Task: estimate the r2SCAN+D4 result for monoclinic NO2 in P21/c.
Answer: computed band gap 3.00 eV

Q: What does HSE06 give for Be2ZnS3 in P-4m2?
A: The computed band gap is 3.79 eV.

Q: What does r2SCAN give for fluorite-type ScH2?
A: The computed band gap is 0.00 eV.

Task: estimate the r2SCAN result for RhBiO4 in I41md.
Answer: computed band gap 0.00 eV

Q: What does PBE give for YLaO3 in R3c?
A: The computed band gap is 4.22 eV.

Q: What does GW (G0W0 from PBE) give for antifluorite Na2Te (-1.6% [110] uniaxial strain)?
A: The computed band gap is 3.49 eV.

Measurements on bulk ZnSe (wurtzite, P63mc) find a band gap of 2.8 eV (300 K, direct).
Task: estimate the PBEsol result for the (10-10) facet of 2H-ZnSe (d_slab = 10.3 Å).
Answer: computed band gap 1.70 eV

Q: What does PBE give for Mn2MgLiTe4 in I-42m?
A: The computed band gap is 0.00 eV.

Q: What does HSE06 give for the (001) surface of NaBH4 in P42/nmc (11.6 Å film)?
A: The computed band gap is 6.92 eV.

Task: estimate the HSE06 result for Be2GeO4 in R-3.
Answer: computed band gap 6.22 eV

Task: estimate the PW91 result for In2ZnO4 in Fd-3m (lattice fixed to that of ZnGa2O4).
Answer: computed band gap 2.28 eV

Task: estimate the PBE result for the (111) facet of antifluorite Li2Se (d_slab = 17.4 Å).
Answer: computed band gap 3.17 eV

Q: What does r2SCAN give for Cs3CuGe4 in Cmcm?
A: The computed band gap is 0.32 eV.

Task: estimate the PBE0@PBE result for cristobalite-type BAsO4 in I-4.
Answer: computed band gap 7.56 eV

Task: estimate the HSEsol result for Pt3PdS4 in Pmmm.
Answer: computed band gap 1.37 eV

Q: What does PBE+SOC give for CdTi2 in I4/mmm?
A: The computed band gap is 0.00 eV.

Q: What does TPSS give for ZnBa2N2 in I4/mmm?
A: The computed band gap is 0.52 eV.

Measurements on GaPO4 (P3121) find a band gap of 7.1 eV.
Task: estimate the r2SCAN result for GaPO4 in P21/c.
Answer: computed band gap 5.17 eV

Experiment gives unstrained SiO2 (quartz, P3121) a band gap of 9.0 eV (approximate).
Task: estimate the r2SCAN result for high quartz (SiO2) ((0001) plane strained biaxially by +2.4%).
Answer: computed band gap 6.14 eV

Q: What does DD-r2SCANH with spin-orbit coupling give for MgFr2H4 in C2/m?
A: The computed band gap is 5.79 eV.

Measurements on unstrained ZnGeN2 (orthorhombic, Pna21) find a band gap of 3.3 eV.
Task: estimate the PBE result for ZnGeN2 in R-3m (biaxially strained by -3.6% in the (0001) plane, cell otherwise fixed).
Answer: computed band gap 0.94 eV

Task: estimate the HSE06 result for SrLiSF in P4/nmm.
Answer: computed band gap 4.69 eV

Q: What does r2SCAN give for Na2TaSbO6 in P21/c?
A: The computed band gap is 2.79 eV.

Q: What does DD-r2SCANH with spin-orbit coupling give for RbBaIrH6 in F-43m?
A: The computed band gap is 5.24 eV.